Simulation summary

orthorhombic RbRhUSe₃ (Cmcm) / r2SCAN+rVV10 / cell volume per atom 26.1 A^3/atom
cubic Mn₂CoAl (F4̄3m), biaxially strained by -1.5% in the (110) plane / r²SCAN / cell volume per atom 12.6 A^3/atom
BaAuSb (P63/mmc) / r2SCAN+rVV10 / cell volume per atom 30.7 A^3/atom; vs experimental value: volume = 30.23 Å³/atom (diffraction)
tetragonal Co₂PtPd (P4/mmm), without spin polarization / GGA-PBEsol / cell volume per atom 12.4 A^3/atom
monoclinic tin sesquioxide (C2/m) / MACE-MPA-0+D3(BJ) (machine-learned potential) / cell volume per atom 15.0 A^3/atom
TaRu2RhAl2 (P4mm) / WC / cell volume per atom 14.3 A^3/atom
hexagonal NaGaSi (P6₃/mmc) / rSCAN / cell volume per atom 22.9 A^3/atom
orthorhombic Sc₂FeRuIn₂ (Amm2) / r2SCAN+rVV10 / cell volume per atom 17.5 A^3/atom
tetragonal TaCoGe (P4/nmm) / BEEF-vdW / cell volume per atom 14.3 A^3/atom
NiCu3Zn4 (P4/mmm) / r²SCAN / cell volume per atom 12.2 A^3/atom
orthorhombic Ba₅Sn₂P₆ (Pbam) / r2SCAN+rVV10 / cell volume per atom 30.4 A^3/atom
tetragonal RbMnAs (P4/nmm) / rev-vdW-DF2 (remark: doubtful: this method may have relaxed the cell to another structure than the given one) / cell volume per atom 30.6 A^3/atom; vs experimental value: volume = 26.02 Å³/atom (diffraction)
trigonal Pt₂Al₃ (P3̄m1) / r²SCAN / cell volume per atom 15.9 A^3/atom
chromium gallium carbide MAX phase, biaxially strained by -3% in the (0001) plane / optPBE-vdW / cell volume per atom 10.8 A^3/atom
tetragonal Be₂CdZn₂Se₅ (I4̄m2) / r²SCAN / cell volume per atom 21.5 A^3/atom
trigonal MgSnH₆ (P312) / r²SCAN / cell volume per atom 10.4 A^3/atom